Simulation summary

Sc2TaC2 (C2/c) by r2SCAN => single-crystal elastic constant C11 346 GPa, single-crystal elastic constant C12 66.3 GPa, single-crystal elastic constant C13 80.6 GPa, single-crystal elastic constant C22 252 GPa, single-crystal elastic constant C23 59.5 GPa, single-crystal elastic constant C33 350 GPa
BaAg2SiSe2Te2 (Fmm2) by HSE06 => lattice parameter a 10.17 Å, lattice parameter b 10.71 Å, unit cell dimension c 8.666 Å, density 5.593 g/cm3, average nearest-neighbor distance ⟨dNN⟩ 2.608 Å, minimum atomic pair distance r_min 2.265 Å
AsPO5 (C2/c) by r2SCAN => arsenic 4s occupation number per atom 0.6, occupied As 4s band center relative to the valence band maximum -10.79 eV, arsenic 4p occupation number per atom 1.2, occupied As 4p band center relative to the valence band maximum -6.98 eV, phosphorus 3p occupation number per atom 1.1, occupied P 3p band center relative to the valence band maximum -5.64 eV
La6CuAuGa4 (I4/mmm) by HSE06 => density of states N(E) averaged over approximately EF ± 0.4 eV 0.651 states/eV per atom, GH 26.54 GPa, polycrystalline Young's modulus (Hill) 68.65 GPa, Γ-point frequency of the computational cell's topmost phonon branch 155.6 1/cm, mixing energy relative to La3AuGa2 and La3CuGa2 in the P4/mmm structure 0.584 meV atom⁻¹, Voigt-Reuss-Hill Poisson ratio ν_VRH 0.293
LaBiO2S (P3m1) by PBEsol => lowest optical phonon frequency at Γ (imaginary shown as negative) 76.85 1/cm, mean high-frequency relative permittivity 7.380, κl,avg (300 K) 2.834 W m-1 K-1, phonon thermal conductivity perpendicular to the c-axis at 300 K 2.993 W m-1 K-1, lattice thermal conductivity κL along c at 300 K 2.515 W m-1 K-1, mean phonon thermal conductivity κph at 300 K, excluding phonon-isotope scattering 2.835 W m-1 K-1
CaY2Ni4Al2 (C2/m) by r2SCAN => nearest-neighbour bond length d(Ni–Al) 2.37 Å, nearest-neighbour bond length d(Y–Ni) 2.80 Å, nearest-neighbour bond length d(Ca–Ni) 2.82 Å
monoclinic CsHSO4 by r2SCAN => heat capacity per unit mass at constant volume and 298 K 0.464 J g⁻¹ K⁻¹
Y6Sb5Te (C2/m) by r2SCAN => elastic shear modulus 41 GPa, Young's modulus of elasticity 102 GPa
Li3WN3 (R3m) by r2SCAN => volume 10.0 Å³ per atom
Ra4SbBr4 (C2/m), 121Sb Mössbauer spectrum by r2SCAN+rVV10 => isomer shift (IS) at the Sb site relative to InSb 1.01 mm/s, Mössbauer quadrupole coupling of antimony 1.62 mm/s, EFG Vzz (Sb) 3.68 ×10²¹ V/m², asymmetry parameter of the electric field gradient at Sb 0.98
LuFe4Cm3O12 (Pm) by r2SCAN+U => lutetium 5d occupation number per atom 1.2, occupied Lu 5d band center relative to the valence band maximum -3.29 eV, lutetium 4f occupation number per atom 14, occupied Lu 4f band center relative to the valence band maximum -2.67 eV, iron 3d occupation number per atom 5.7, occupied Fe 3d band center relative to the valence band maximum -5.65 eV
F-43m BP(100) covered by I-43d Bi4Ge3O12(100) by r2SCAN+rVV10 => shortest film–substrate distance 1.33 Å
Li2Ba3NpO6 (C2/m) by r2SCAN => magnetic moment per atom 0.00 Bohr magnetons per atom
GaSn2Sb (I-42d) by Meep, on r2SCAN+rVV10 => image contrast of the mask's dense lines 92.8 %, two-pitch best-focus delta of the mask 16.4 nm
Ca4InSi (C2/c) by r2SCAN => electronic density of states at the Fermi level N(EF) 0.17 per eV per atom
zinc-blende MgS by LDA => volume 22.4 Å³ per atom [expt.: MgS (Fm-3m): volume = 17.61 Å³/atom (diffraction)]